Simulation summary

We ran r2SCAN on ThCoSi3 (space group I4mm) and found that its formation energy is -0.64 eV/atom.
When PdTe4Se3 (space group R-3m) is calculated with r2SCAN+rVV10, the formation energy is -0.05 eV/atom.
We ran PBEsol on TiBe2Zn (space group R-3m) and found that its formation energy is -0.14 eV/atom.
When Cs3PdClF4 (space group P2/m) is calculated with r2SCAN+rVV10, the formation energy is -2.32 eV/atom.
When MoFeP (space group Pnma) is calculated with r2SCAN, the formation energy is -0.46 eV/atom.
When BiSbTe3 (space group R3m) is calculated with r2SCAN+rVV10, the formation energy is -0.20 eV/atom.
When Li3PSe3S (space group Cm) is calculated with PET-OMat-S+D3(BJ) (machine-learned potential), the formation energy is -0.84 eV/atom.
We ran r2SCAN+rVV10 on SrHgSn (space group P63mc) and found that its formation energy is -0.67 eV/atom.
We ran HSE06 on Cu3Ga3Se4S2 (space group C2) and found that its formation energy is -0.66 eV/atom.
We ran r2SCAN on NaNdS2 (space group R-3m) and found that its formation energy is -2.08 eV/atom.
We ran PBE on Li2Mo5Ga (space group I4/mmm) and found that its formation energy is 0.39 eV/atom.
When FrIF (space group P2_1/c) is calculated with r2SCAN+rVV10, the formation energy is -1.89 eV/atom.
When Rb2(OH)2·H2O (space group P4_2cm) is calculated with r2SCAN+rVV10, the formation energy is -1.29 eV/atom.
We ran r2SCAN+rVV10 on RbCuSe (space group P63/mmc) and found that its formation energy is -0.78 eV/atom.
When LiNiSb (space group P63/mmc) is calculated with r2SCAN, the formation energy is -0.41 eV/atom.
When Tl4MgI6 (space group Im-3m) is calculated with r2SCAN+rVV10, the formation energy is -0.78 eV/atom.
When NaNbO2 (space group P6_3/mmc) is calculated with LDA, the formation energy is -2.62 eV/atom.
When BaGaAlSe4 (space group I-4) is calculated with HSE06, the formation energy is -1.32 eV/atom.
When cubic lead titanate (space group Pm-3m) is calculated with PBE, the formation energy is -2.27 eV/atom. Measurements on PbTiO3 (macedonite, P4mm) find a formation enthalpy of -1198.7 kJ/mol (298.15 K).
When O3-NaCrO2 (space group R-3m) is calculated with r2SCAN+U, the formation energy is -2.27 eV/atom. As measured, it has a formation enthalpy of -875.3 kJ/mol (298 K).
We ran r2SCAN+rVV10 on CaHgSi (space group P63/mmc) and found that its formation energy is -0.46 eV/atom.
We ran PBEsol on CaMo2As2 (space group I4/mmm) and found that its formation energy is -0.41 eV/atom.
We ran r2SCAN+rVV10 on Li3PO2S2 (space group Pbca) and found that its formation energy is -1.83 eV/atom.
When Si3Cl4F4 (space group P1) is calculated with r2SCAN+rVV10, the formation energy is -2.17 eV/atom.
When CaTh2N2H4 (space group Imm2) is calculated with r2SCAN, the formation energy is -1.14 eV/atom.
When CrIr3 (space group P6_3/mmc) (no spin) is calculated with r2SCAN, the formation energy is -0.16 eV/atom.
When Fr4CdP2 (space group Pnnm) is calculated with r2SCAN+rVV10, the formation energy is -0.35 eV/atom.
When CuScS2 (space group I-42d) is calculated with HSEsol, the formation energy is -1.35 eV/atom.
We ran PBE on YMg3Pt3Sn2 (space group Amm2) and found that its formation energy is -0.76 eV/atom.
When RhOCl (space group Pmmn) is calculated with r2SCAN+D4, the formation energy is -0.84 eV/atom.
We ran PBE on AgO (space group Fm-3m) and found that its formation energy is 0.06 eV/atom. When AgO (P21/c) is measured, the formation enthalpy is -12 kJ/mol (at 298 K).
When AsPO4 (space group P1) is calculated with HSE06, the formation energy is -1.79 eV/atom.